Calculated properties

Compound; Space group; System; Theory; Remark; Result; experimental value
LuSI; Pmmn; -; LAK; -; calculated minimum direct gap minus fundamental gap with the LAK functional 0.00 eV; -
Li₂AgBi; F-43m; -; DFT (r2SCAN); -; "mass per unit volume 7.01 g/cm3; cohesion energy 2.47 eV per atom; N(EF) 0.01 per eV per atom"; -
bcc Ba; -; P = 1.5 GPa; DFT (r2SCAN); -; electrical resistivity at 300 K 25 μΩ·cm; Ba (Im-3m) at ambient pressure: resistivity = 36 μΩ cm (293 K, electrical conductivity)
Mg₂RhSn; F-43m; -; DFT (PBEsol); -; "mass per unit volume 6.48 g/cm3; N(EF) 0.36 per eV per atom"; -
MoTaC2; R3m; -; PET-MAD-S 1.6 (machine-learned potential); -; minimum optical phonon frequency ω_min at the Γ point (imaginary modes negative) 97.85 cm-1; -
Pt₂CuIn; P4/mmm; -; DFT (r2SCAN); -; mean atomic volume 15 Å³/atom; -
Cs₂PbSn; Pmmn; -; r2SCAN+rVV10; -; magnetic moment per atom 0.0 Bohr magnetons per atom; -
K₃TaSe₄; I-43m; spin-unpolarized; DFT (r2SCAN); -; "mass per unit volume 3.92 g/cm3; cohesion energy 3.90 eV per atom"; -
Na2CuAlSb2; Ibam; -; r2SCAN+rVV10; -; calculated smallest valence-to-conduction band separation at the same k-point 0.41 eV; -
shandite-type Ni₃Sn₂S₂; R-3m; -; DFT (PBEsol); -; density of states within about 0.2 eV of the Fermi energy 0.508 states/eV per atom; -
Ca₂MnIrSi₂; P-4m2; -; DFT (r2SCAN); -; "maximum magnetic moment on an individual atom 3.09 μ_B; saturation magnetic polarisation Js 0.28 T; magnitude of the spin polarization at the Fermi level 13 %; magnetic energy difference ΔE = E_other − EFM (lowest-energy other order) 31 meV per magnetic atom"; -
LaZn₅; P6/mmm; -; PET-OMAD-S (machine-learned potential); -; mean atomic volume 17 Å³/atom; volume = 18.36 Å³/atom (296 K, diffraction)
Cs₂MoI₃Br₃; Amm2; -; r2SCAN+rVV10; -; calculated band-gap energy 1.4 eV; -
Li₂Be₂O₃; C2/m; -; DFT (r2SCAN); without LO-TO splitting; maximum zone-center phonon frequency (no LO-TO splitting) 908 cm-1; -
InSbSeTe2; R3m; sheet, 2 layers; PBE+D3(BJ); -; cleavage energy Ecl 0.4 J/m2; -
UPdAs; C2/m; -; DFT (r2SCAN); the crystal is unstable; energy released on reaction with ice 2.13 eV per molecule; -